TaNbC2 (P4/mmm) / DFT-PBE / lowest Γ-point phonon frequency excluding acoustic modes (imaginary reported as negative) 174.0 1/cm
β-cristobalite SiO$_2$ (I-42d, #122) / DFT-PBEsol / lowest Γ-point phonon frequency excluding acoustic modes (imaginary reported as negative) 138.6 1/cm
fluorite CdF$_2$ (Fm-3m, #225) / DFT-PBEsol / lowest Γ-point phonon frequency excluding acoustic modes (imaginary reported as negative) 223.3 1/cm / isotropic average of the lattice thermal conductivity tensor at 300 K 4.159 W/mK / average lattice thermal conductivity of the isotopically pure crystal at 300 K 4.171 W/mK [expt.: thermal conductivity 4.4 W/(m K) (300 K, steady-state longitudinal heat flow)]
RhPtAl2 (P4/mmm) / PET-OMat-S (machine-learned potential) / lowest Γ-point phonon frequency excluding acoustic modes (imaginary reported as negative) 96.66 1/cm
fluorite-type NiSi$_2$, 4 GPa / DFT (r2SCAN) / lowest Γ-point phonon frequency excluding acoustic modes (imaginary reported as negative) 333.3 1/cm / λ$_{ep}$ 0.257 / electron MFP at 300 K 14.97 nm
ZrBeSi (P6$_3$/mmc, #194), ε$_{biax}$ = -1% in the (11-20) plane / PET-MAD-S 1.6 (machine-learned potential) / lowest Γ-point phonon frequency excluding acoustic modes (imaginary reported as negative) 184.4 1/cm
ScAlP$_2$ (P3m1, #156) / PET-MAD-S 1.6 (machine-learned potential) / lowest Γ-point phonon frequency excluding acoustic modes (imaginary reported as negative) 75.52 1/cm / isotropic average of the lattice thermal conductivity tensor at 300 K 13.13 W/mK / κ$_{ph}$(300 K) perpendicular to the c axis 15.21 W/mK / c-axis κ$_{lat}$ at 300 K 8.961 W/mK / average lattice thermal conductivity of the isotopically pure crystal at 300 K 13.13 W/mK
Ta$_2$VNbC$_2$ (P3m1, #156) / DFT-PBEsol / lowest Γ-point phonon frequency excluding acoustic modes (imaginary reported as negative) 80.54 1/cm / e-ph resistivity at 300 K (I ∥ ab) 30.88 micro-ohm cm / ρ$_c$ (phonon-limited, 300 K) 29.39 micro-ohm cm / λ$_{ep}$ 0.172 / electron MFP at 300 K 12.65 nm
MoWAl$_6$ (P4/mmm, #123) / DFT-PBEsol / lowest Γ-point phonon frequency excluding acoustic modes (imaginary reported as negative) 111.4 1/cm
Fe2SeS (Pmc21) / MACE-MPA-0 (machine-learned potential) / lowest Γ-point phonon frequency excluding acoustic modes (imaginary reported as negative) 83.40 1/cm
ZrTiHf$_2$N$_4$ (I-4m2, #119) / DFT-PBEsol / lowest Γ-point phonon frequency excluding acoustic modes (imaginary reported as negative) 125.5 1/cm / e-ph resistivity at 300 K (I ∥ ab) 16.85 micro-ohm cm / ρ$_c$ (phonon-limited, 300 K) 22.18 micro-ohm cm / λ$_{ep}$ 0.803 / electron MFP at 300 K 4.098 nm
wurtzite HgTe (P63mc) / DFT-PBEsol / lowest Γ-point phonon frequency excluding acoustic modes (imaginary reported as negative) 17.70 1/cm
TiWCN (P3m1, #156) / PET-MAD-S 1.6 (machine-learned potential) / lowest Γ-point phonon frequency excluding acoustic modes (imaginary reported as negative) 203.9 1/cm
Ba2ZnTeO6 (Fm-3m), -2% biaxial strain in the (001) plane / PET-OMAD-S (machine-learned potential) / lowest Γ-point phonon frequency excluding acoustic modes (imaginary reported as negative) -32.10 1/cm
TiAgAl$_2$ (P4/mmm, #123) / DFT-PBEsol / lowest Γ-point phonon frequency excluding acoustic modes (imaginary reported as negative) 150.9 1/cm / e-ph resistivity at 300 K (I ∥ ab) 14.89 micro-ohm cm / ρ$_c$ (phonon-limited, 300 K) 9.537 micro-ohm cm / λ$_{ep}$ 0.208 / electron MFP at 300 K 12.03 nm
WMoGe (P3m1, #156) / DFT (r2SCAN) / lowest Γ-point phonon frequency excluding acoustic modes (imaginary reported as negative) 25.13 1/cm